compound & symmetry & system & theory & remark & result & measured \\
\hline
Ga2MgLuSrSe6F & P312 & - & r2SCAN+rVV10 & - & atomic volume 25.6 Å³ per atom & - \\
IrCaSr3O6 & R-3c & substitutional P impurity at the O site, 1 in 24 & vdW-DF-cx & doubtful: the moment doesn't fit the electron count, so bands are partly filled on this k-mesh & net magnetic moment of the simulation cell (spin only) 2.707 μB; maximum local spin moment 0.542 μB & - \\
Bi2La4O9 & P1 & substitutional Cl impurity at the O site, site 1a at 0.17 0.6 0.58, in the growth that favours it most & r2SCAN with HSE06 band edges & - & formation energy E_f of the defect with charge +1 for a Fermi level at the top of the valence band -1.77 eV; formation energy E_f of the defect with charge 0 for a Fermi level at the top of the valence band 0.87 eV; formation energy E_f of the defect with charge -1 for a Fermi level at the top of the valence band 2.85 eV & - \\
Zr3GeP & Cmcm & - & optB86b-vdW & - & electronic density of states near the Fermi level (within about 0.2 eV) 0.650 states/eV per atom & - \\
InZr2Sc8 & C2/m & - & DFT-r2SCAN & - & Curie–Weiss θ 62 K & - \\
SnMgLa2N & P4/mmm & - & DFT-r2SCAN & - & atomic volume 23.9 Å³ per atom & - \\
VSb2S6 & R3 & - & r2SCAN+rVV10 & - & electronic density of states near the Fermi level (within about 0.2 eV) 0.378 states/eV per atom & - \\
ScPdNdTe3 & P2_1/m & - & r2SCAN+rVV10 & - & density of states at the Fermi energy including spin-orbit interaction 0.06 per eV per atom & - \\
Ca5VN5 & Pbcm & at 300 K & DFT-r2SCAN & - & cutoff frequency for 50% of the phonon heat transport in 100 nm grains 86 1/cm; cutoff frequency for 90% of the phonon heat transport in 100 nm grains 244 1/cm & - \\
VGe2 on a BP(001) substrate & - & - & r2SCAN with HSE06 band edges & this method failed its lab check & E_c − E_F at the interface 0.91 eV; E_F − E_v at the interface 1.04 eV & - \\
MoC(10-10)/MgPSe3(0001) junction, lattice match 2 & - & - & r2SCAN+rVV10 & - & minimum atom–atom distance between film and substrate 1.79 Å; interface dipole potential step ΔV 0.661 eV & - \\
Pt3ZnO6 & Cmmm & - & r2SCAN+U & - & magnetization M 0.00 μB/atom & - \\
In2PdSiSe6 & P-1 & - & r2SCAN+rVV10 & - & calculated min. direct gap 0.64 eV & - \\
AlRu2Ge & Pmma & - & DFT-r2SCAN & - & free-carrier plasma frequency 5.88 eV; root mean square (RMS) electron velocity on the Fermi surface 5.93 ×10⁵ m/s; product of electrical resistivity ρ and carrier mean free path λ 10.3 ×10⁻¹⁶ Ω m²; smallest principal plasma frequency 5.17 eV; highest plasma frequency ω_p in any direction 6.28 eV; resistivity–mean free path product along the best axis 9.36 ×10⁻¹⁶ Ω m² & - \\
In4Mg3La2 & Cmce & - & DFT-r2SCAN & - & occupation n_5p per In atom 2.6; centroid of the occupied In 5p PDOS (E_F = 0) -2.01 eV & - \\
Ti4ScTe8 & R-3m & - & r2SCAN+rVV10 & - & maximum spin moment within an atomic sphere 0.95 μB & - \\
Zn4Cu4Zr & I4/mmm & - & DFT-r2SCAN & - & modulus of the copper nuclear quadrupole coupling e²Qq/h 11.3 MHz; position of the highest-frequency peak in the copper NQR spectrum 5.88 MHz; zinc electric field gradient (V_zz) 1.96 ×10²¹ V/m²; EFG asymmetry parameter η at the Zn site 0.88; modulus of the zinc nuclear quadrupole coupling e²Qq/h 5.78 MHz; position of the highest-frequency peak in the zinc NQR spectrum 1.56 MHz & - \\
SnSrS3 & Pnma & on the lattice of CaSnS3 & DFT-PBEsol & - & lowest ω_opt(Γ) (< 0 if imaginary) 51.67 1/cm & - \\
Ga0.867Mo0.133As & F-43m & randomly mixed alloy & DFT-HSE06 & - & calculated band-gap energy 0.34 eV & - \\
PdRb2CsF5 & P4/mbm & n-type carriers & HSE06+SOC & The electrons are so heavy that they may hop rather than move in bands, which the calculation assumes & S (900 K, doping 1e+18 cm⁻³) -801 μV K⁻¹; S (900 K, doping 1e+19 cm⁻³) -602 μV K⁻¹; S (900 K, doping 1e+20 cm⁻³) -403 μV K⁻¹; S (900 K, doping 1e+21 cm⁻³) -197 μV K⁻¹ & - \\
Pd5BiSe2 & I4/mmm & - & vdW-DF3-opt2 & - & crystal density 9.86 g/cm3; formation energy ΔE_cp relative to the most competing phases 37 meV per atom; electronic DOS g(E_F) 0.55 per eV per atom & - \\
CrScLa2Se6 & P2_1/c & - & DFT-HSE06 & - & electronic dielectric constant 8.83; n 2.97; birefringence δ 0.120; normal-incidence reflectance below the band gap 0.246; electronic polarizability 42.7 Å³ per formula unit & - \\
orthorhombic germanium disulfide & Fdd2 & - & PET-OMATPES (a learned potential that was trained on r2SCAN), at its own relaxed structure and not DFT's & - & formation energy -0.40 eV atom⁻¹ & GeS2 (P21/c): formation enthalpy = -125 kJ/mol, or -0.431 eV per atom (at 298 K, by fluorine bomb calorimetry) \\
ZnNi4Co2 & C2/m & - & DFT-r2SCAN & - & Co magnetic moment 1.95 μB; Zn magnetic moment -0.04 μB & - \\